Calculated properties

With r2SCAN, we obtain for Fe5B3 (space group I4/mcm) a maximum local magnetic moment of 2.42 μB, a magnetization of 1.88 T, an absolute spin polarisation at the Fermi level of 21 % and a ferromagnetic stabilization energy relative to the lowest competing magnetic order of 102.8 meV per magnetic atom.
With r²SCAN+U, we obtain for Fe2YO5 (space group P-1, triclinic) (remark: the magnetic order is undecided) a maximum local magnetic moment of 3.67 μB, a magnetization of 0.00 T and a ferromagnetic stabilization energy relative to the lowest competing magnetic order of -71 meV per magnetic atom.
With r²SCAN+rVV10, we obtain for olivine magnesium manganese silicate a maximum local magnetic moment of 4.18 μB, a magnetization of 0.00 T and a ferromagnetic stabilization energy relative to the lowest competing magnetic order of -25 meV per magnetic atom.
With r2SCAN, we obtain for Zn3Ir3Ni2 (space group Cmmm, orthorhombic) (remark: the magnetic order is undecided) a maximum local magnetic moment of 0.30 μB, a magnetization of 0.09 T, an absolute spin polarisation at the Fermi level of 15 % and a ferromagnetic stabilization energy relative to the lowest competing magnetic order of 2 meV per magnetic atom.
With r2SCAN, we obtain for Ni29Al5P5 (space group P4mm) (remark: the magnetic order is undecided) a maximum local magnetic moment of 0.97 μB, a magnetization of 0.11 T, an absolute spin polarisation at the Fermi level of 35 % and a ferromagnetic stabilization energy relative to the lowest competing magnetic order of 0.0 meV per magnetic atom.
Calculations on VNiF4 (space group Pmna, orthorhombic) with r²SCAN+U (remark: the magnetic order is undecided) yield a maximum local magnetic moment of 1.57 μB, a magnetization of 0.13 T and a ferromagnetic stabilization energy relative to the lowest competing magnetic order of -13 meV per magnetic atom.
Calculations on TcRuFeO6 (space group C2, monoclinic) with r²SCAN+U yield a maximum local magnetic moment of 3.95 μB, a magnetization of 0.62 T and a ferromagnetic stabilization energy relative to the lowest competing magnetic order of 17 meV per magnetic atom.
Calculations on Sc2TiAl6 (space group I41/amd) with r2SCAN (remark: the magnetic order is undecided) yield a maximum local magnetic moment of 0.51 μB, a magnetization of 0.00 T, an absolute spin polarisation at the Fermi level of 0.00 % and a ferromagnetic stabilization energy relative to the lowest competing magnetic order of -3 meV per magnetic atom.
Calculations on Mn3SiB (space group Pm-3m, cubic) with r2SCAN yield a maximum local magnetic moment of 3.00 μB, a magnetization of 1.75 T, an absolute spin polarisation at the Fermi level of 13 % and a ferromagnetic stabilization energy relative to the lowest competing magnetic order of 51.7 meV per magnetic atom.
With r²SCAN+U, we obtain for cobalt pyroarsenate (Co2As2O7) (space group Cc, monoclinic) a maximum local magnetic moment of 2.59 μB, a magnetization of 0.26 T and a ferromagnetic stabilization energy relative to the lowest competing magnetic order of -12 meV per magnetic atom.
With r2SCAN, we obtain for MoCrBi2O6 (space group R3, rhombohedral) a maximum local magnetic moment of 2.43 μB, a magnetization of 0.00 T and a ferromagnetic stabilization energy relative to the lowest competing magnetic order of -22 meV per magnetic atom.
With r2SCAN, we obtain for AlFe4Y2Si3 (space group Amm2, orthorhombic) a maximum local magnetic moment of 2.58 μB, a magnetization of 0.70 T, an absolute spin polarisation at the Fermi level of 6 % and a ferromagnetic stabilization energy relative to the lowest competing magnetic order of 6 meV per magnetic atom.
With r²SCAN+U, we obtain for PdFe2F6 (space group P42/mnm, tetragonal) a maximum local magnetic moment of 3.45 μB, a magnetization of 0.00 T and a ferromagnetic stabilization energy relative to the lowest competing magnetic order of -28 meV per magnetic atom.
Calculations on Pd4FeMn3 (space group Cmmm, orthorhombic) with r2SCAN yield a maximum local magnetic moment of 4.13 μB, a magnetization of 0.12 T, an absolute spin polarisation at the Fermi level of 64 % and a ferromagnetic stabilization energy relative to the lowest competing magnetic order of -97 meV per magnetic atom.
Calculations on CuNi3Fe2 (space group Cmmm, orthorhombic) with r2SCAN yield a maximum local magnetic moment of 3.05 μB, a magnetization of 1.41 T, an absolute spin polarisation at the Fermi level of 73 % and a ferromagnetic stabilization energy relative to the lowest competing magnetic order of 22 meV per magnetic atom.
Calculations on Ni2BiNa3O6 (space group C2/m, monoclinic) with r²SCAN+U yield a maximum local magnetic moment of 1.70 μB, a magnetization of 0.00 T and a ferromagnetic stabilization energy relative to the lowest competing magnetic order of -1 meV per magnetic atom. Experiment gives Ni2BiNa3O6 (C2/m) an ordered moment of 2.16 μB (for Ni, 2 K, saturation magnetisation per Ni above 8.3 T).
With r²SCAN+rVV10, we obtain for GaMnMg2LaP4 (space group Cm, monoclinic) a maximum local magnetic moment of 3.85 μB, a magnetization of 0.00 T, an absolute spin polarisation at the Fermi level of 0.00 % and a ferromagnetic stabilization energy relative to the lowest competing magnetic order of -403 meV per magnetic atom.
Calculations on Os2CeB2 (space group Fddd, orthorhombic) with r2SCAN (remark: the magnetic order is undecided) yield a maximum local magnetic moment of 0.54 μB, a magnetization of 0.07 T, an absolute spin polarisation at the Fermi level of 66 % and a ferromagnetic stabilization energy relative to the lowest competing magnetic order of 1 meV per magnetic atom.
With PBEsol, we obtain for Mn8Ge (space group I4/mmm, tetragonal) a maximum local magnetic moment of 1.37 μB, a magnetization of 0.00 T, an absolute spin polarisation at the Fermi level of 0.00 % and a ferromagnetic stabilization energy relative to the lowest competing magnetic order of -19 meV per magnetic atom.
With r2SCAN, we obtain for Fe3Sn (space group Pm-3m) a maximum local magnetic moment of 2.81 μB, a magnetization of 1.65 T and an absolute spin polarisation at the Fermi level of 14 %. Measurements on Fe3Sn (P63/mmc) find an ordered moment of 2.2 μB (for Fe, saturation magnetisation) and a saturation magnetisation of 1.48 T (300 K).
Calculations on FeMg2BiO6 (space group R3, rhombohedral) with r2SCAN yield a maximum local magnetic moment of 3.86 μB, a magnetization of 0.00 T and a ferromagnetic stabilization energy relative to the lowest competing magnetic order of -2 meV per magnetic atom.
With PBEsol, we obtain for Sr2CoRh (space group R3m) a maximum local magnetic moment of 1.27 μB, a magnetization of 0.00 T, an absolute spin polarisation at the Fermi level of 0.00 % and a ferromagnetic stabilization energy relative to the lowest competing magnetic order of -6 meV per magnetic atom.
With r²SCAN+rVV10, we obtain for Cs3AsF7 (space group P4/mbm, tetragonal) a maximum local magnetic moment of 0.20 μB, a magnetization of 0.00 T and a ferromagnetic stabilization energy relative to the lowest competing magnetic order of -1 meV per magnetic atom.
Calculations on Ba7LuW8O32 (space group I-4) with B3LYP (remark: the magnetic order is undecided) yield a maximum local magnetic moment of 0.15 μB and a magnetization of 0.01 T.
Calculations on Co4ZrGdB4 (space group P4/mmm, tetragonal) with r2SCAN yield a maximum local magnetic moment of 7.08 μB, a magnetization of 0.00 T, an absolute spin polarisation at the Fermi level of 0.00 % and a ferromagnetic stabilization energy relative to the lowest competing magnetic order of -9 meV per magnetic atom.
With HSE06, we obtain for Ni3CuO4 (space group I4/mmm, tetragonal) a maximum local magnetic moment of 1.68 μB and a magnetization of 0.00 T.
With r2SCAN, we obtain for cubic perovskite europium titanium oxide (remark: the magnetic order is undecided) a maximum local magnetic moment of 6.68 μB, a magnetization of 0.00 T, an absolute spin polarisation at the Fermi level of 0.00 % and a ferromagnetic stabilization energy relative to the lowest competing magnetic order of -4 meV per magnetic atom. Experimentally, EuTiO3 (I4/mcm) has a saturation moment per atom of 1.386 μB (powder, in a saturating field, 1.3 K, saturation magnetisation above 1.4 T).
Calculations on CuMg4V2O10 (space group C2/m) with HSE06 yield a maximum local magnetic moment of 0.72 μB, a magnetization of 0.00 T and a ferromagnetic stabilization energy relative to the lowest competing magnetic order of -63 meV per magnetic atom.
With r2SCAN, we obtain for nickel metasilicate (NiSiO3) (space group C2/c, monoclinic) a maximum local magnetic moment of 1.68 μB, a magnetization of 0.00 T and a ferromagnetic stabilization energy relative to the lowest competing magnetic order of -2 meV per magnetic atom.
Calculations on Mn4N3 (space group C2/c) with r2SCAN yield a maximum local magnetic moment of 3.25 μB, a magnetization of 0.00 T, an absolute spin polarisation at the Fermi level of 0.00 % and a ferromagnetic stabilization energy relative to the lowest competing magnetic order of -221 meV per magnetic atom.
Calculations on VLiP2Se6 (space group C2, monoclinic) with r²SCAN+rVV10 (remark: the magnetic order is undecided) yield a maximum local magnetic moment of 1.80 μB, a magnetization of 0.10 T and a ferromagnetic stabilization energy relative to the lowest competing magnetic order of 0.0 meV per magnetic atom.
Calculations on AuMn (space group P4/mmm, tetragonal) with r2SCAN yield a maximum local magnetic moment of 4.20 μB, a magnetization of 0.00 T, an absolute spin polarisation at the Fermi level of 0.00 % and a ferromagnetic stabilization energy relative to the lowest competing magnetic order of -115 meV per magnetic atom. Measurements on AuMn (P4/mmm) find an ordered moment of 4.2 μB (body-centred tetragonal, c/a < 1, for Mn).